Computed values

La₄Te₃SeS₃ (C2, No. 5), in the unit cell of Y₄Te₃SeS₃
functional: HSE06 hybrid DFT
calculated band gap: 2.07 eV

Sr₇PtGa₁₆Te₁₆Se₁₆ (P2, No. 3)
functional: HSEsol
calculated band gap: 1.71 eV

GeP₂S₆ (R3, No. 146)
functional: HSE06 hybrid DFT
calculated band gap: 1.79 eV

CmAt₃ (R3̄, No. 148)
functional: HSE06 hybrid DFT
calculated band gap: 3.25 eV

SrTa₄O₁₁ (P6₃22, No. 182)
functional: r2SCAN meta-GGA
calculated band gap: 4.02 eV

HgAl2O4 (I-4)
functional: r2SCAN meta-GGA
calculated band gap: 1.97 eV

RbZn₄As₂P (P4/mmm, No. 123)
functional: HSE06 hybrid DFT
calculated band gap: 0.59 eV

YScO3 (P63cm)
functional: r2SCAN meta-GGA
calculated band gap: 3.68 eV
measured: YScO3 (amorphous): band gap = 6.0 eV (film)

BaSrPdAg (Amm2)
functional: r2SCAN meta-GGA
calculated band gap: 0.00 eV

KZrF5 (Immm), (001) surface, 13.7 Å film
functional: HSE06 hybrid DFT
calculated band gap: 8.13 eV

1T-ZrSe2 (P-3m1)
functional: an optimally tuned hybrid with spin-orbit coupling
calculated band gap: 0.91 eV
measured: band gap = 1.18 eV

Sr₃Cr₂O₈ (P1̄, No. 2)
functional: HSE06 hybrid DFT
calculated band gap: 2.16 eV

SnSiO4 (I-4), at 7.5 GPa
functional: DD-RSH-CAM
calculated band gap: 6.55 eV

tetragonal CaWO₄
functional: an optimally tuned hybrid with spin-orbit coupling
calculated band gap: 6.57 eV

CoAl3 (P63/mmc)
functional: r2SCAN meta-GGA
calculated band gap: 0.00 eV

Gd₂BiO₂ (I4/mmm, No. 139), +3% [100]/[001] shear strain
functional: BEEF-vdW
calculated band gap: 0.00 eV

Mg₂SiO₄ (P3̄m1, No. 164), +2.4% [11̄00] uniaxial strain, lateral dimensions fixed
functional: GGA-PBEsol
calculated band gap: 4.53 eV
measured: unstrained Mg2SiO4 (forsterite, Pnma): band gap = 7.8 eV

YPd₂Al₂ (P4/nmm, No. 129)
functional: r2SCAN meta-GGA
calculated band gap: 0.00 eV

MgCdPb₂P₄ (I4̄, No. 82)
functional: HSE06 hybrid DFT
calculated band gap: 0.66 eV

C₂₈H₂₄N₆ (P1̄, No. 2)
functional: r²SCAN+rVV10
calculated band gap: 3.16 eV

RbBiZn₂Br₈ (R3̄, No. 148)
functional: HSE06 hybrid DFT
calculated band gap: 3.59 eV

HfGeO₄ (Cmmm, No. 65), (100) in-plane biaxial strain of -2.4%
functional: GGA-PBEsol
calculated band gap: 1.60 eV

Be₈Al₈VSi₇N₂₄ (P1, No. 1)
functional: r2SCAN meta-GGA
calculated band gap: 0.91 eV

Cu₂MgSiSe₄ (I4̄, No. 82)
functional: HSE06 hybrid DFT
calculated band gap: 2.15 eV